Computed values

| Crystal | Space group | Case | Theory | Remark | Result | experimental value |
|---|---|---|---|---|---|---|
| orthorhombic Al₃P₂As | Imm2 | - | PBEsol | - | lowest optical phonon at the zone centre (negative if imaginary) 105.9 cm⁻¹; mean electronic relative permittivity 8.733; mean lattice thermal conductivity at 300 K 40.97 W/(m K); mean lattice thermal conductivity at 300 K with a single isotope of each element 40.97 W/(m K); long-wavelength refractive index (mean over directions) 2.955 | - |
| PbS | P63/mmc | - | r²SCAN | doubtful: it includes the strain energy of another functional's geometry | energy relative to the rocksalt structure 66.21 meV/atom | - |
| Cs2SrI4 | I4/mmm | - | r²SCAN+rVV10, harmonic | - | lowest optical phonon at Γ (negative if imaginary) by r2SCAN 37 cm⁻¹; highest phonon at Γ without the LO shift by r2SCAN 100 cm⁻¹; lowest phonon among the waves that double the cell (negative if imaginary) by r2SCAN -6 cm⁻¹; top of the phonon spectrum by r2SCAN 119 cm⁻¹ | - |
| monoclinic TlCrO₂ | P2₁/m | - | r²SCAN+rVV10 | - | net magnetic moment 0.00 μB per atom | - |
| monoclinic Ba₂GeSe₄ | P2₁/m | - | r²SCAN | - | electronic permittivity 5.50 | - |
| TiVSnS₆ | - | 2D sheet, biaxial in-plane strain ε = +2% | r²SCAN | - | largest spin moment on one atom 0.957 μB | - |
| trigonal MgCdZn₂S₄ | P3m1 | -1.5% uniaxial deformation along [112̄0] | PBE+D3(BJ) | - | hole mass (harmonic mean over directions) 0.549 m_e; energy relative to the unstrained cell 0.970 meV/atom; uniaxial stress, positive in tension -0.990 GPa | - |
| wurtzite AlN | P6₃mc | +1.5% strain along the [112̄0] axis, no transverse cell relaxation | HSE06@PBE | - | calculated band gap 5.34 eV | unstrained AlN (adamantine, P63mc): band gap = 6.2 eV (300 K) |
| antifluorite K2Se | Fm-3m | at 3 GPa | LDA | - | volume 30.9 Å³ per atom | K2Se (Fm-3m) at ambient pressure: volume = 37.69 Å³/atom (diffraction) |
| purple plague (AuAl2) | Fm-3m | -0.8% biaxial strain in the (110) plane | EAM (force field) | - | energy relative to the unstrained cell -2.246 meV/atom; mean in-plane stress, positive in tension 1.726 GPa | - |
| rhombohedral YSiTe₃ | R3̄ | temperature: 300 | Boltzmann equation in r²SCAN+rVV10 | - | mean lattice thermal conductivity at 300 K by the Boltzmann equation in r2SCAN 3.33 W/(m K) | - |
| tetragonal CaLu₄ON₄ | I4/mmm | - | HSE06 | - | bulk modulus in HSE06 166 GPa; shear modulus in HSE06 133 GPa; Young's modulus in HSE06 316 GPa | - |